1. CdBeO2 (1 0 0) surface (Pna2_1, #33): r²SCAN+rVV10 surface semilocal ionization energy 6.02 eV, surface electron affinity at the semilocal level 4.13 eV
2. Y3Ru3GeAs2 (P-62m): r2SCAN (remark: the magnetic order is undecided) max. atomic moment 0.07 Bohr magnetons, saturation magnetisation μ_0M_s 0.01 T, abs(P(EF)) 16 %, energy of the lowest non-ferromagnetic order relative to the ferromagnetic state 1.1 meV per magnetic atom
3. KVMoO6 (P1, #1): r²SCAN+rVV10 bulk modulus B 34 GPa
4. AlBAs2 (P-4m2, #115), under biaxial strain of -1% in the (001) plane: WC calculated min. direct gap 0.594 eV
5. RhRu3 (P-6m2, #187): r2SCAN (remark: without LO-TO splitting) highest-frequency Γ mode without LO–TO splitting 265 cm^-1
6. ScCoInAl4 (P4/mmm, #123): r2SCAN total magnetic moment per atom 0.0 μB/atom
7. Nb2B3 (Cmcm): r²SCAN, for the best-conducting or the mean polarisation lowest plasmon energy for the most conductive or the average polarisation 23.54 eV
8. TaW3S8 (Cm, #8), nanosheet, 1 layer thick: PBE+D3(BJ) energy of cleavage 0.6 J/m²
9. DyPtSn (P-62m, #189): r2SCAN density ρ 12.25 g/cc, decomposition energy ΔEd (compound minus competing phases) -153 meV/atom, DOS at EF 0.28 per eV per atom
10. w-aluminium nitride, under biaxial strain of +3% in the (0001) plane: GW (G0W0@PBE) calculated Eg 5.1 eV; vs lab value: unstrained AlN (wurtzite, P63mc): band gap = 6.2 eV (298 K)
11. manganese diphosphide (Pnnm, #58), double counting: fixed, kelvin: 600: PBEsol+DMFT at 600 K with a fixed double counting relative DMFT spectral weight of the magnetic ions at the poorer gap edge (taken as 0 for no gap or a gap set by a wide band) 0.0 %
12. LaMg2Si2 (P4/mmm, #123): r2SCAN ρph(300 K) along the best-conducting direction (r2SCAN) 17.42 μΩ-cm, resistivity anisotropy ρ_max/ρ_min (r2SCAN) 2.05, phonon-limited resistivity at 77 K from the Ziman formula (r2SCAN) 2.69 μΩ-cm, temperature coefficient of the phonon-limited resistivity at 300 K 0.38 % per K, r2SCAN Drude scattering time τ at 300 K 15.6 fs, ħω_p (r²SCAN) 3.86 eV
13. SnNbSe2 (P6_3/mmc, #194): r²SCAN+rVV10 density ρ 6.58 g/cc, decomposition energy ΔEd (compound minus competing phases) 4 meV/atom, cohesive energy per atom 4.69 eV per atom, DOS at EF 0.27 per eV per atom
14. dirubidium oxide (P2_1/c, #14): r²SCAN+rVV10 average volume per atom 25 A^3/atom; vs lab value: Rb2O (Fm-3m): volume = 25.52 Å³/atom (diffraction)
15. Hg2I2ClF (Cm): HSE06+D3 calculated min. direct gap 3.10 eV, density ρ 6.41 g/cc, decomposition energy ΔEd (compound minus competing phases) 56 meV/atom
16. double perovskite barium indium niobate: HSE06 calculated min. direct gap 5.25 eV, density ρ 6.76 g/cc, decomposition energy ΔEd (compound minus competing phases) -58 meV/atom
17. BiCuSBr2 (Cmcm, #63), nonmagnetic calculation: r²SCAN+rVV10 calculated min. direct gap 0.36 eV
18. RhCuAl2 (Fm-3m): WC heat of formation -0.6 eV per atom
19. MoGa2 (I4/mmm): r2SCAN average volume per atom 15 A^3/atom
20. zinc-blende cadmium(II) selenide (F-43m, #216): r2SCAN density ρ 5.496 g/cc, mean nearest-neighbor separation 2.658 Å, a-axis length 6.138 Å, shortest Cd–X distance (X any atom) 2.658 Å; vs lab value: density = 5.67 g/cm³ (zincblende), a = 6.052 Å (cubic)
21. L21 ScPd2Ga: LDA (remark: without LO-TO splitting) highest-frequency Γ mode without LO–TO splitting 244 cm^-1
22. Ca2AgReO6 (P2_1/c, #14): r2SCAN average volume per atom 13 A^3/atom
23. Ba2Cr2V3O9 (P4/mmm, #123): PBE modulus of elasticity in shear 114.8 GPa, Young modulus 277 GPa
24. EuCd2As2 (P-3m1, #164): r²SCAN+rVV10 average volume per atom 25 A^3/atom
25. TiNbMoC2 (R3m, #160): r2SCAN bulk modulus B 240 GPa
26. Rb3AgCl4 (Pm-3m): LDA (remark: doubtful) hole effective mass mh* harmonically averaged over directions 0.986 mₑ
27. RbTlPb2F6 (Amm2, #38): HSE06 calculated min. direct gap 4.78 eV
28. TaSiC2 (R-3m, #166): PBEsol (remark: without LO-TO splitting) highest-frequency Γ mode without LO–TO splitting 745 cm^-1
29. Zr4NbSiB2 (I4/mcm): r2SCAN heat of formation -0.6 eV per atom
30. ZrNbRe2 (Fm-3m, #225): r2SCAN density ρ 13.63 g/cc, cohesive energy per atom 7.11 eV per atom, DOS at EF 0.60 per eV per atom
31. indium tellurate (P4_2/mnm, #136): HSE06+D3 calculated min. direct gap 2.75 eV, density ρ 6.93 g/cc, decomposition energy ΔEd (compound minus competing phases) 24 meV/atom
32. Na3Sc(BO3)2 (P-1, #2): the RPA on the volume (on PBEsol's orbitals) RPA atomic volume 11.13 A^3/atom; vs lab value: Na3Sc(BO3)2 (P21/c): volume = 11.13 Å³/atom (153 K, diffraction)